Simulation summary

Mg2CdZnS4 (No. 6) / PBEsol / static dielectric constant: 8
Cs2AgSbCl6 double perovskite, +3% equibiaxial strain in (001), other strain components zero / PBEsol / static dielectric constant: 19
AlB2N2P (No. 119) / PBEsol (remark: doubtful) / static dielectric constant: 11
InGaB2N4 (No. 82) / PBEsol / static dielectric constant: 12
AgRhS2 (No. 12) / r2SCAN / static dielectric constant: 17
TlSbF6 (No. 148) / r2SCAN / static dielectric constant: 10
TlAlO2 (No. 155) / r2SCAN / static dielectric constant: 28
K3Y(BO3)2 (No. 58) / r2SCAN / static dielectric constant: 9
CdZn4Se5 (No. 119) / r2SCAN / static dielectric constant: 10
α-LiH2N (No. 82), -3% (110) biaxial strain / r2SCAN / static dielectric constant: 6
argutite (GeO2), at 9 GPa / PBEsol / static dielectric constant: 13 [lab value: GeO2 (P42/mnm) at ambient pressure: static permittivity 14.5 (single crystal, in the basal plane, infrared reflectance)]
Sc16O21 (No. 2) / r2SCAN / static dielectric constant: 19
RbTl2Cr3O12 (C2/m) / r2SCAN+rVV10 / static dielectric constant: 10
KNaB2O4 (No. 1) / r2SCAN / static dielectric constant: 6
CsZnScS3 (No. 63) / r2SCAN+rVV10 / static dielectric constant: 12
rutile ZnF2 / PBE+U / static dielectric constant: 8